Simulation summary

Task: estimate the r²SCAN result for tetragonal HfIrAu in I4mm.
Answer: shortest Hf–Ir distance 2.74 Å and shortest Ir–Au distance 2.84 Å

Q: What does HSE give for orthorhombic Na<sub>2</sub>SiS<sub>3</sub> in Cmc2<sub>1</sub>?
A: The calculated lowest direct band-gap energy E<sub>dir</sub> is 4.289 eV.

Task: estimate the HSE result for n-type carriers in hexagonal LiPrGe in P-62m.
Answer: (S²σ/τ)_max at T = 600 K 10 ×10¹⁰ W/(m K² s) and (S²σ/τ)_max at T = 900 K 14 ×10¹⁰ W/(m K² s)

Q: What does r²SCAN+rVV10 give for monoclinic La<sub>4</sub>SnSbTe<sub>2</sub> in P2/m?
A: The mean atomic volume is 34.6 Å³ per atom.

In the lab, MnPSe3 (R-3) shows an optical gap of 2.5 eV.
Task: estimate the PBE0 result for rhombohedral MnPSe<sub>3</sub> in R-3.
Answer: calculated smallest valence-to-conduction band separation at the same k-point 3.31 eV

Q: What does r²SCAN+rVV10 give for triclinic Ba<sub>2</sub>Cr<sub>4</sub>GeSe<sub>10</sub> in P-1?
A: The DOS effective mass m<sub>d</sub>* of the conduction band is 2.8 m₀, the effective density of states for electrons at T = 300 K is 1.2e+20 per cm³, the gap to the next-higher conduction band in the same spin channel is 0.01 eV, the valence-band hole effective mass is 0.98 m₀, the hole density-of-states effective mass is 1.9 m₀ and the valence-band effective DOS at 300 K is 6.7e+19 per cm³.

Task: estimate the r²SCAN+U result for KCoAsO4 in R-3.
Answer: shear modulus 28.9 GPa, Young's modulus of elasticity 75.7 GPa, Poisson ratio (ν) 0.31, calculated density 3.73 g/cm^3, bulk modulus (K) 66.7 GPa and universal anisotropy index A^U 0.85

Q: What does HSE06+D3 give for rhombohedral YInSe<sub>2</sub> in R-3m?
A: The formation enthalpy is -1.49 eV/atom.

Task: estimate the r²SCAN+rVV10 with HSE06 band edges result for a H interstitial defect (H<sub>i</sub>) in monoclinic AgBi<sub>2</sub>Se<sub>3</sub>Cl in P2<sub>1</sub>/m (in the growth environment that most promotes this defect).
Answer: energy of defect formation with the Fermi level at the gap centre 1.33 eV

In experiments on TlBr (Pm-3m), the cohesive energy is 2.4 eV per atom and the formation enthalpy is -41.2 kcal/mol, or -0.893 eV/atom (298 K). In experiments on TlBr (cubic, Pm-3m), the density is 7.5 g/cm³.
Task: estimate the r²SCAN+rVV10 result for rock-salt TlBr in Fm-3m.
Answer: convex hull distance ΔE<sub>hull</sub> 34 meV atom⁻¹, atomisation energy per atom 2.84 eV/atom, calculated density 6.56 g/cm^3 and formation energy per atom including spin-orbit coupling -0.836 eV/atom

Task: estimate the GGA-PBEsol result for monoclinic ScPb<sub>2</sub>BiO<sub>6</sub> in P2<sub>1</sub>/c.
Answer: calculated lowest direct band-gap energy E<sub>dir</sub> 1.206 eV

Experiment gives C2H8N2O3 (Pna21) a volume of 9.27 Å³/atom (173 K, diffraction).
Task: estimate the r²SCAN+rVV10 result for orthorhombic C<sub>2</sub>H<sub>8</sub>N<sub>2</sub>O<sub>3</sub> in Pna2<sub>1</sub>.
Answer: mean atomic volume 8.5 Å³ per atom

Q: What does HSE give for a neutral Cs monovacancy (V<sub>Cs</sub>) in tetragonal Cs<sub>2</sub>N<sub>3</sub>Br in P4/mbm (relative to the pure elements, supercell of 24 atoms)?
A: The formation energy E<sub>f</sub> is 4.38 eV.

Task: estimate the r²SCAN result for the CoSi<sub>2</sub>/4H-SiC(0001) interface.
Answer: interfacial energy γ 1.98 J/m^2

As measured, FeAsTe (P21/c) has a density of 7.98 g/cm³ (arsenopyrite type, 298 K, X-ray density).
Task: estimate the r²SCAN result for FeAsTe in P21/c.
Answer: convex hull distance ΔE<sub>hull</sub> 0.0 meV atom⁻¹, atomisation energy per atom 3.38 eV/atom, calculated density 7.98 g/cm^3 and formation energy per atom including spin-orbit coupling -0.111 eV/atom

Task: estimate the r²SCAN result for LiAgO2 in P42/mmc.
Answer: formation enthalpy -0.90 eV/atom